Q: What does DFT (r2SCAN) give for D019 TiAl3?
A: The volume-specific absorption cross-section σ_abs/V of a small sphere in H₂O (400–700 nm) is 10 μm²/μm³ and the volume-specific absorption cross-section σ_abs/V of a small sphere in H₂O (700–1350 nm) is 5.0 μm²/μm³.

Q: What does DD-RSH-CAM give for a nitrogen antisite on the bromine site in beta-ZrNBr?
A: The transition level ε(+2/+1) measured from the VBM is 0.82 eV and the transition level ε(+2/+1) measured down from the CBM is 2.08 eV.

Task: estimate the hybrid DFT (HSE06) result for monoclinic Cd3HgZn2Se6 (Cm, No. 8).
Answer: heat of formation -0.72 eV per atom

Q: What does hybrid DFT (HSE06) give for oxygen-site chlorine in orthorhombic Zn2BeO3 (Imm2, No. 44) (2b site (0, 0.5, 0.3))?
A: The transition level ε(+1/0) measured from the VBM is 3.52 eV and the transition level ε(+1/0) measured down from the CBM is 0.06 eV.

Task: estimate the DFT (r2SCAN) result for tetragonal InAlMoO6 (P42nm, No. 102).
Answer: energy offset between the first and second valence bands 0.27 eV

Task: estimate the r2SCAN with HSE06 band edges result for Cu on V's site in ilmenite-type CuVO3 (R-3) (in the growth that favours it most) (remark: further charges may be stable).
Answer: energy of defect formation with the Fermi level at the gap centre 1.69 eV

Experimentally, Ca3FeRhO6 (R-3c) has a Curie-Weiss temperature of -20 K (for Fe, by magnetic susceptibility, on a polycrystal).
Q: What does r2SCAN+U give for rhombohedral Ca3FeRhO6 (R-3c, No. 167)?
A: The Weiss temperature is -6.7 K.

Q: What does DFT (r2SCAN) give for orthorhombic IrPd2In3 (Cmmm, No. 65)?
A: The cell volume per atom is 17.2 A^3/atom.

Task: estimate the DFT (r2SCAN) result for orthorhombic Sc4In3Sn (Pmm2, No. 25).
Answer: interband part of Im ε(ω) at a photon energy of 3 eV 8.5 and interband part of Im ε(ω) at a photon energy of 5 eV 14

Q: What does DFT (r2SCAN) give for Sr2Au2In3 (C2/m)?
A: The interband part of Im ε(ω) at a photon energy of 3 eV is 8.0 and the interband part of Im ε(ω) at a photon energy of 5 eV is 4.1.

Measurements on Sr2CaTeO6 (P21/c) find a volume of 13.91 Å³/atom (diffraction).
Task: estimate the DFT (r2SCAN) result for rhombohedral Sr2CaTeO6 (R-3, No. 148).
Answer: cell volume per atom 13.9 A^3/atom

Q: What does r2SCAN+rVV10 give for Ir(001) on Al2O3(11−20) (corundum type) (remark: this method failed a lab check: a work of adhesion's change between two substrates)?
A: The interface separation energy is 1.96 J/m2, the work of adhesion (capped at twice the metal surface energy) is 1.96 J/m2 and the Young contact angle θY is 117 degrees.

Q: What does the study of a defect (r2SCAN+rVV10, against HSE06's band edges) give for phosphorus in an interstitial position in monoclinic BiSb7Te12 (C2/m, No. 12)?
A: The defect formation energy (DFE) with EF at the center of the band gap, under defect-favoring growth conditions is 1.77 eV and the formation energy of the interstitial with the Fermi level at midgap, referenced to the pure element is 1.77 eV.

Q: What does DFT (r2SCAN) give for monoclinic Cu2ZnSiSe2S2 (C2, No. 5) (temperature: 300)?
A: The phonon thermal conductivity κph in the direction where it is highest, from the Boltzmann equation with r2SCAN at 300 K is 5.27 W/(m K), the isotropic average of the lattice thermal conductivity tensor at 300 K without isotopic disorder (phonon Boltzmann equation, r2SCAN meta-GGA) is 4.98 W/(m K), the proportion of heat-carrying phonon scattering due to four-phonon interactions in an r2SCAN BTE calculation at 300 K is 11.8 %, the phonon mean free path at which the normalized cumulative κL reaches 0.5 (BTE with r2SCAN, T = 300 K) is 130.4 nm, the κ_lat along the a axis at 300 K from the phonon Boltzmann equation in r2SCAN is 4.71 W/(m K) and the lattice contribution to the thermal conductivity along b at 300 K (Boltzmann transport, r2SCAN meta-GGA) is 4.77 W/(m K).

Task: estimate the DFT (r2SCAN) result for orthorhombic GeB3 (Imma, No. 74).
Answer: elastic constant C44 116 GPa, elastic constant C55 137 GPa and elastic constant C66 129 GPa

Task: estimate the r2SCAN+rVV10 with HSE06 band edges result for hydrogen in an interstitial position in rhombohedral ZnAlSbTe (R3m, No. 160) (at the chemical potential limit most favorable to the defect).
Answer: formation energy at the VBM for charge state +1 1.08 eV, formation energy at the VBM for charge state 0 2.60 eV and formation energy at the VBM for charge state -1 2.74 eV